Simulation summary

## Hf₃WAl₂C₂ in P3m1
PBE results
formation energy: -0.56 eV/atom

## Cs₂PtH₄ in P4₂/mnm
r²SCAN results
formation energy: -0.49 eV/atom

## CaB₆N₆Cl₂ in P3
r2SCAN+rVV10 results
formation energy: -1.67 eV/atom

## CsCuTe in P63/mmc
HSE06 results
formation energy: -0.74 eV/atom

## RbLiSe in P4/nmm
HSEsol results
formation energy: -1.32 eV/atom

## La2CdSnO6 in R3
r²SCAN results
formation energy: -2.67 eV/atom

## NaSi₆ in Cmcm
r²SCAN results
formation energy: 0.04 eV/atom

## YTaSiO6 in P-1
PBE results
formation energy: -3.05 eV/atom

## Na₂Li₃B₅O₁₀ in P2₁/c
r²SCAN results
formation energy: -2.48 eV/atom

## K₂NiAs₂ in Cmcm
r2SCAN+rVV10 results
formation energy: -0.53 eV/atom

## lead(II) telluride in P6₃/mmc
r2SCAN+rVV10 results
formation energy: -0.47 eV/atom
experiment: PbTe (Fm-3m): formation enthalpy -70.6 kJ/mol (at 298 K)

## CsHI2Cl2 in Cm
vdW-DF-cx results
formation energy: -0.91 eV/atom

## rorisite (calcium chloride fluoride) in P4/nmm
PBE results
formation energy: -3.17 eV/atom

## Sc₂InCl₅F₂ in C2/m
r2SCAN+rVV10 results
formation energy: -2.65 eV/atom

## gamma-Nb4N3 in I4/mmm
r²SCAN results
formation energy: -1.14 eV/atom

## CaPt2Si in R-3m
r²SCAN results
formation energy: -0.89 eV/atom

## LiPt₂Cu in P2/m
r²SCAN results
formation energy: -0.43 eV/atom

## ZrNb2C3 in P-3m1
LDA results
remark: doubtful: it includes the strain energy of another functional's geometry
formation energy: -0.77 eV/atom

## Hf₅Si₃ in P6₃/mcm
PBE results
formation energy: -0.74 eV/atom
experiment: formation enthalpy -133.5 kcal/mol (298 K)

## ν-DyBO3 in P-1
r²SCAN results
formation energy: -3.38 eV/atom

## CoNi₃Al₄ in Im3̄m
revTPSS results
remark: doubtful: it includes the strain energy of another functional's geometry
formation energy: -0.64 eV/atom

## HgSe in R-3
r²SCAN results
formation energy: -0.20 eV/atom
experiment: HgSe (F-43m): formation enthalpy -43.3 kJ/mol

## La₂Mn₂GaGe₃ in I4̄m2
r²SCAN results
formation energy: -0.71 eV/atom

## Ni3AlSi in Pnma
PBE results
formation energy: -0.51 eV/atom